First-principles data

r2SCAN, for the best-conducting or the mean polarisation run on Li-Pd compound LiPd [R-3m], wavelength: 633, thickness: 10 finished: Epl of the lowest plasmon mode (best-conducting or average polarization) = 6.81 eV
GGA-PBEsol run on sodium indium selenide (NaInSe2) [R-3m], -1.2% biaxial strain in the (0001) plane finished: modulus of rigidity (Hill average) = 26.64 GPa, Hill-averaged Young's modulus = 66.90 GPa, elastic stiffness constant C11 = 96.30 GPa, elastic stiffness constant C12 = 32.50 GPa, elastic stiffness constant C13 = 24.04 GPa
r2SCAN meta-GGA run on beryllium aluminum sulfide (BeAl2S4) [I-4] finished: magnetic moment per atom = 0.00 Bohr magnetons per atom
r2SCAN+rVV10 run on CsNiO2 [Ima2] finished: theoretical electronic band gap = 1.05 eV
r2SCAN+D4 run on TaTeBr3 [P2/c] finished: mass fraction released as Br in the first step = 7.3 %
r2SCAN+rVV10 run on Th-Ru compound ThRu2 [Fd-3m] (remark: the magnetic order is undecided) finished: maximum atomic magnetic moment μ_max = 0.21 μ_B, magnetisation μ0M = 0.08 T, magnitude of the spin polarisation P at the Fermi energy = 50 %, magnetic energy difference ΔE = E_other − EFM (lowest-energy other order) = 2 meV per magnetic atom
EAM (force field) run on Al [Fm-3m], -0.75% biaxial strain in the (001) plane finished: strain energy per atom = 0.637 meV per atom, average of the two in-plane principal stresses (tension taken as positive) = -0.823 GPa
r2SCAN+rVV10 run on mercury molybdenum selenide (HgMo3Se6) [P-6m2] (remark: without LO-TO splitting) finished: maximum zone-center phonon frequency (no LO-TO splitting) = 355 cm-1
GGA-PBE run on Lu-Ir compound LuIr2 [R-3m] finished: formation enthalpy = -0.80 eV atom⁻¹
r2SCAN+D3(BJ)-ATM run on β-GaS [P63/mmc], nanosheet, 1 layer finished: cleavage energy Ecl = 0.21 J/m^2
r2SCAN meta-GGA run on strontium aluminum silicide (Sr3Al2Si2) [Immm] finished: mean density of states in a window of roughly ±0.2 eV centred on EF = 0.265 states/eV per atom
r2SCAN+rVV10 run on NaGeAs [R3m] finished: mass per unit volume = 4.08 g/cc, formation energy ΔEcp relative to the most competing phases = -1 meV per atom, cohesive energy (E_coh) = 3.11 eV atom⁻¹
r2SCAN+rVV10 run on HfS2, sheet, +3% uniaxial strain in its plane, at right angles to a shortest lattice vector finished: theoretical electronic band gap = 1.67 eV
PBE+D3(BJ) run on Al2SeS [P63mc], sheet, 3 layers (remark: doubtful) finished: surface IP = 5.60 eV
PBE force theorem, Monte Carlo run on MnFe2N [I4/mmm], transition: Curie finished: Curie temperature from the magnetic force theorem = 1275 K
r2SCAN meta-GGA run on cerium iron cobalt boride (CeFeCoB6) [Imm2] finished: formation enthalpy = -0.47 eV atom⁻¹
GGA-PBEsol run on GePb2 [I-4m2], neutral V_Ge, 30-atom cell finished: mean density of states in a window of roughly ±0.4 eV centred on EF = 0.391 states/eV per atom
r2SCAN+rVV10 run on CsYb2I4Cl [I4/mcm] finished: formation enthalpy = -1.88 eV atom⁻¹
GGA-PBEsol run on hexagonal NiSe finished: bulk modulus K = 138 GPa
GGA-PBE run on beta-cristobalite-type GeO2 [I-42d] finished: average volume per atom = 16.6 Å³ per atom; vs measured: GeO2 (P42/mnm): volume 9.20 Å³/atom (diffraction)
MACE-MPA-0 (machine-learned potential) run on Nb-Rh-Co compound NbRhCo2 [P4/mmm] finished: modulus of rigidity (Hill average) = 112.0 GPa, Hill-averaged Young's modulus = 291.9 GPa, elastic stiffness constant C11 = 373.8 GPa, elastic stiffness constant C12 = 207.6 GPa, elastic stiffness constant C13 = 189.9 GPa, elastic stiffness constant C33 = 316.2 GPa
r2SCAN+rVV10 run on Bi2TeSe2 [R3m] finished: mass per unit volume = 7.55 g/cc, formation energy ΔEcp relative to the most competing phases = 1 meV per atom, cohesive energy (E_coh) = 2.99 eV atom⁻¹; vs measured: Bi2TeSe2 (skippenite, R-3m): density 7.94 g/cm³ (calculated from X-ray cell)
GGA-PBEsol run on ruthenium germanide (Ru2Ge3) [I4/mmm] finished: formation enthalpy = -0.10 eV atom⁻¹
optB86b-vdW run on HfSnN2 [R3m] finished: mass per unit volume = 9.06 g/cc